Simulation summary

| formula | symmetry | case | functional | result | experimental value |
|---|---|---|---|---|---|
| Cu5Ga | Pmmn, orthorhombic | - | r²SCAN | net magnetic moment 0.00 μB/atom | - |
| rutile molybdenum dioxide | P4_2/mnm, tetragonal | - | HSEsol | largest spin moment on one atom 1.192 μB | - |
| wurtzite AlN | P63mc | at 4.5 GPa | MACE-MPA-0+D3(BJ) (machine-learned potential) | volume 10.2 Å³/atom | AlN (P63mc) at ambient pressure: volume = 10.43 Å³/atom (diffraction) |
| PtPdTe2Se2 | Pm, monoclinic | P_Te (next to 2 Pd and 1 Pt), substitution level 1/8 | MACE-MPA-0 (machine-learned potential) | substitution energy 0.61 eV | - |